First-principles data

## monoclinic hafnium tungstate (C2/m)
GW (G0W0 from r²SCAN) results
calculated band gap E$_{g}$: 5.85 eV

## Fe$_{2}$O$_{3}$ (0001) (R$\bar{3}$c)/GeTe (111) (Fm$\bar{3}$m) heterostructure
r²SCAN+rVV10 with HSE06 band edges results
ΔE$_{v}$ (Fe$_{2}$O$_{3}$ relative to GeTe): -2.38 eV
ΔE$_{c}$ (Fe$_{2}$O$_{3}$ relative to GeTe): 0.78 eV

## orthorhombic Si$_{6}$C$_{5}$Ge (C222), neutral vacant carbon site (Va$_{C}$) (site 2 of 3), 72-atom supercell
r2SCAN results
average displacement of first-nearest-neighbor atoms away from the defect site: -0.004 Å
maximum host-atom displacement: 0.249 Å

## rhombohedral ZrNb(PO$_{4}$)$_{3}$ (R3c)
r²SCAN+SOC results
valence-band spin-splitting energy: 0.00 meV
conduction-band spin splitting Δ$_{c}$: 0.00 meV

## monoclinic Cs$_{4}$Bi$_{2}$CuCl$_{12}$ (cesium bismuth copper chloride) (C2/m)
r²SCAN+rVV10 results
Cu–Cl nearest-neighbor distance: 2.31 Å
Bi–Cl nearest-neighbor distance: 2.55 Å
Cs–Cl nearest-neighbor distance: 3.64 Å

## cubic Zr$_{3}$Al intermetallic (Pm$\bar{3}$m)
r2SCAN results
total e–ph coupling constant: 0.45
relative contribution of the three lowest phonon branches to λ: 30 %
superconducting transition temperature: 0.67 K
T$_{c}$ (anisotropic): 0.71 K
Tc (McMillan): 0.75 K
Allen-Dynes superconducting critical temperature: 0.76 K
observed: superconducting temperature = 0.73 K

## InVO$_{4}$ (011) (Cmcm)/K$_{3}$Sb (10$\bar{1}$0) (P6$_{3}$/mmc) heterostructure
r²SCAN+rVV10 with HSE06 band edges results
ΔE$_{v}$ (InVO$_{4}$ relative to K$_{3}$Sb): -3.68 eV
ΔE$_{c}$ (InVO$_{4}$ relative to K$_{3}$Sb): 0.10 eV

## monoclinic CsAuSe$_{2}$S (C2/c)
r²SCAN+rVV10 results
Cs 5p electron count per atom (filled states): 6.0
occupied Cs 5p band center relative to the valence band maximum: -8.26 eV
Au 5d electron count per atom (filled states): 9.6
occupied Au 5d band center relative to the valence band maximum: -3.35 eV
Se 4p electron count per atom (filled states): 4.4
occupied Se 4p band center relative to the valence band maximum: -2.71 eV

## Pd2In (Fd-3m)
PBEsol results
bulk modulus K: 137 GPa

## rhombohedral ZrSeH$_{2}$ (R3m)
r2SCAN results
heat of formation: -0.93 eV/atom

## orthorhombic indium monosulfide
r²SCAN+rVV10 with independent particles and HSE06's gap, where absorption reaches 1 per μm results
remark: by direct transitions alone, 0.62 eV above the indirect gap
photon energy at α = 1 × 10⁴ cm⁻¹: 2.42 eV

## BaAl2 (Fd-3m), neutral Ba vacancy, Ba-rich
r2SCAN results
unrelaxed formation energy E$_{f}$: 2.33 eV

## monoclinic Ca$_{2}$CoTiO$_{6}$ (calcium cobalt titanium oxide) (P2$_{1}$/c)
r²SCAN+U results
elastic stiffness constant C$_{11}$: 312 GPa
elastic stiffness constant C$_{12}$: 134 GPa
elastic stiffness constant C$_{13}$: 137 GPa
elastic stiffness constant C$_{22}$: 307 GPa
elastic stiffness constant C$_{23}$: 119 GPa
elastic stiffness constant C$_{33}$: 324 GPa

## triclinic Hg$_{2}$SnGeSb$_{3}$P (P1)
PBEsol results
mean atomic volume: 30.1 Å^3/atom

## Sr5Si2P6 (Pbam), at 600 K
r²SCAN+rVV10 results
upper cut-off frequency enclosing 50% of the integrated spectral thermal conductivity κ(ω) for 100 nm grains: 68 cm⁻¹
upper cut-off frequency enclosing 90% of the integrated spectral thermal conductivity κ(ω) for 100 nm grains: 203 cm⁻¹

## demicheleite-(Br) (bismuth sulfobromide)
r²SCAN+D3(BJ) results
mean atomic volume: 27.5 Å^3/atom
observed: volume = 26.00 Å³/atom (diffraction)

## hexagonal HoZn$_{3}$P$_{3}$ (holmium zinc phosphide) (P6$_{3}$/mmc)
r2SCAN results
average Ho Bader charge: 1.79 e
average Zn Bader charge: 0.67 e
average P Bader charge: -1.26 e

## orthorhombic SrAu$_{2}$Sn intermetallic (Pnma)
r2SCAN results
imaginary dielectric function ε$_{2}$ (interband only) at 0.5 eV: 38
imaginary dielectric function ε$_{2}$ (interband only) at 0.75 eV: 35
imaginary dielectric function ε$_{2}$ (interband only) at 1 eV: 29
imaginary dielectric function ε$_{2}$ (interband only) at 1.25 eV: 31
imaginary dielectric function ε$_{2}$ (interband only) at 1.5 eV: 33
imaginary dielectric function ε$_{2}$ (interband only) at 2 eV: 21

## SnI2 (C2/m)
r²SCAN+SOC results
intrinsic charge-carrier density (n$_{i}$, 900 K): 3.1e+15 cm^-3

## PdCu5Ga2 (Pbam)
r2SCAN results
450 nm reflectance: 59 %
550 nm reflectance: 63 %
633 nm reflectance: 64 %
650 nm reflectance: 66 %

## orthorhombic Y$_{3}$Ni$_{2}$Cu$_{9}$ intermetallic (Immm)
r2SCAN results
shear modulus G: 40 GPa
Young's modulus: 108 GPa

## Cs2AcLaSe4 (P2/m)
PBEsol results
remark: doubtful
orientationally averaged effective hole mass (harmonic average): 0.594 m_e

## monoclinic Ti$_{4}$CN$_{3}$ (P2/c)
r2SCAN results
shear modulus G: 206 GPa
Young's modulus: 499 GPa
negative ratio of transverse to axial strain: 0.21
ρ$_{calc}$: 5.29 g cm⁻³
K: 286 GPa
universal anisotropy factor A$_{U}$: 0.02

## orthorhombic BaGd$_{2}$S$_{4}$ (barium gadolinium sulfide) (Pnma)
HSE06 results
calculated direct band gap: 2.62 eV